Compound; Space group; System; Method; Remark; Result; experiment
β-Pt2Si; -; +4.5% [1-100]/[11-20] shear strain; mBEEF; -; density of states within about 0.2 eV of the Fermi level 0.199 states/eV per atom; -
YCo4Ga; F-43m, cubic; -2% strain applied along the [001] axis; SCAN; -; "density of states within about 0.2 eV of the Fermi level 0.917 states/eV per atom; spin polarisation near the Fermi level -43.03 %; largest spin moment on one atom 1.715 μB"; unstrained YCo4Ga (alloy, P6/mmm): ordered moment = 0.7 μB (for Co, 2 K, powder neutron diffraction)
TiPdSi; P-62m, hexagonal; (10-10) facet, 9.2 Å thick film; HSE06; -; density of states within about 0.2 eV of the Fermi level 0.441 states/eV per atom; -
Pt3Al; Pm-3m, cubic; under biaxial strain of -1.2% in the (001) plane; OFR2; -; "density of states within about 0.2 eV of the Fermi level 0.657 states/eV per atom; mean Fermi velocity 3.928 10⁵ m/s; energy relative to the unstrained cell 4.989 meV/atom; mean in-plane stress, positive in tension -4.574 GPa"; -
ZnPdAu6; I4/mmm, tetragonal; -; SCAN; doubtful; density of states within about 0.2 eV of the Fermi level 0.311 states/eV per atom; -
Mg3RhGa2; Immm; +2% uniaxial strain along [100]; mTASK; -; density of states within about 0.2 eV of the Fermi level 0.396 states/eV per atom; -
RuNbO4; P-421m, tetragonal; (0 0 1) facet, 11.5 Å thick film; r²SCAN+D3(BJ)-ATM; -; density of states within about 0.2 eV of the Fermi level 0.368 states/eV per atom; -
HfTiNbSn; P4mm, tetragonal; under biaxial strain of -1.6% in the (001) plane; HSE06; -; "density of states within about 0.2 eV of the Fermi level 0.453 states/eV per atom; mean Fermi velocity 5.124 10⁵ m/s; energy relative to the unstrained cell 6.771 meV/atom; mean in-plane stress, positive in tension -3.511 GPa"; -
SrMg2InSn; I4mm, tetragonal; -; WC; -; density of states within about 0.2 eV of the Fermi level 0.269 states/eV per atom; -
Ni3InSn2; P6/mmm, hexagonal; +3% biaxial strain parallel to (0001), zero out-of-plane strain; vdW-DF-cx; -; "density of states within about 0.2 eV of the Fermi level 0.421 states/eV per atom; energy relative to the unstrained cell 24.68 meV/atom; mean in-plane stress, positive in tension 6.914 GPa"; -
Al3NbMo4; P4/mmm, tetragonal; under biaxial strain of -1% in the (100) plane; r2SCAN; -; "density of states within about 0.2 eV of the Fermi level 0.555 states/eV per atom; energy relative to the unstrained cell 4.512 meV/atom; mean in-plane stress, positive in tension -4.373 GPa"; -
FeNiP; P-62m, hexagonal; +5.4% [11-20]/[0001] shear strain; r²SCAN+rVV10; -; "density of states within about 0.2 eV of the Fermi level 0.624 states/eV per atom; spin polarisation near the Fermi level -34.06 %; largest spin moment on one atom 2.317 μB; energy relative to the unstrained cell 9.181 meV/atom; shear stress 4.995 GPa"; -
Zr2Co2Sn; P4/mbm, tetragonal; (1 0 1) facet, 11.9 Å thick film; HSE06; -; density of states within about 0.2 eV of the Fermi level 0.403 states/eV per atom; -
PbCdSSe; P2/m, monoclinic; -; TPSS; -; density of states within about 0.2 eV of the Fermi level 0.133 states/eV per atom; -
Cu2Al; C2/m, monoclinic; keeping the Ag2Al lattice; r2SCAN; -; density of states within about 0.2 eV of the Fermi level 0.329 states/eV per atom; -
TiNbMoCu5; P4/mmm, tetragonal; -; HSE06; -; density of states within about 0.2 eV of the Fermi level 0.563 states/eV per atom; -
PdCu4Sb; F-43m, cubic; +3.38% [001]/[110] shear strain; LDA; -; "density of states within about 0.2 eV of the Fermi level 0.403 states/eV per atom; energy relative to the unstrained cell 2.589 meV/atom; shear stress 1.902 GPa"; -
MnFe2PtNi2; C2/m, monoclinic; -; r2SCAN; -; "density of states within about 0.2 eV of the Fermi level 0.633 states/eV per atom; spin polarisation near the Fermi level -54.86 %; largest spin moment on one atom 3.732 μB"; -
Zr2IrAu; Pmc21, orthorhombic; keeping the Zr2NiAu lattice; HSE06; -; density of states within about 0.2 eV of the Fermi level 0.446 states/eV per atom; -
Sc3GaO; Cmcm; (110) surface, 12.7 Å film; HISS; -; density of states within about 0.2 eV of the Fermi level 0.458 states/eV per atom; -
NbPtCu; -; (11-20) thin film, thickness: approx. 9 Å; v2-sregTM; -; density of states within about 0.2 eV of the Fermi level 0.899 states/eV per atom; -
Ti6NiAl; Pm-3, cubic; under biaxial strain of -1% in the (001) plane; optPBE-vdW; -; "density of states within about 0.2 eV of the Fermi level 1.423 states/eV per atom; energy relative to the unstrained cell 2.267 meV/atom; mean in-plane stress, positive in tension -2.066 GPa"; -
CoNiCu3; Imm2, orthorhombic; -; r2SCAN; -; "density of states within about 0.2 eV of the Fermi level 0.491 states/eV per atom; spin polarisation near the Fermi level -36.09 %; largest spin moment on one atom 1.990 μB"; -
Co3Ni; R-3m; -; r2SCAN; -; "density of states within about 0.2 eV of the Fermi level 0.855 states/eV per atom; mean Fermi velocity 3.607 10⁵ m/s; spin polarisation near the Fermi level -70.60 %; largest spin moment on one atom 1.854 μB"; -
MoCu; Pmmn, orthorhombic; keeping the TaCu lattice; HSE06; -; "density of states within about 0.2 eV of the Fermi level 0.566 states/eV per atom; mean Fermi velocity 4.759 10⁵ m/s"; -
YZnSn; P63/mmc, hexagonal; under biaxial strain of +1% in the (0001) plane; AM05; -; density of states within about 0.2 eV of the Fermi level 0.471 states/eV per atom; -
IrB2; Pmmn, orthorhombic; external pressure of 5 GPa; PBEsol; -; density of states within about 0.2 eV of the Fermi level 0.269 states/eV per atom; -
Ni4InGe3; Im-3m, cubic; keeping the Ni4AlGe3 lattice; mBEEF; -; "density of states within about 0.2 eV of the Fermi level 0.366 states/eV per atom; largest spin moment on one atom 0.000 μB"; -
Hf4Al2CB; P-3m1, trigonal; -; MS-PBEl; -; density of states within about 0.2 eV of the Fermi level 0.441 states/eV per atom; -
Ti4MoN4; I4/m, tetragonal; (1 0 0) facet, 6.6 Å thick film; HISS; -; density of states within about 0.2 eV of the Fermi level 0.310 states/eV per atom; -
Ni5In; Cmmm, orthorhombic; -; r2SCAN; -; "density of states within about 0.2 eV of the Fermi level 0.950 states/eV per atom; spin polarisation near the Fermi level -62.90 %; largest spin moment on one atom 0.611 μB"; -
Ti3TaN; Pm-3m, cubic; -; HISS+SOC; -; density of states within about 0.2 eV of the Fermi level 0.346 states/eV per atom; -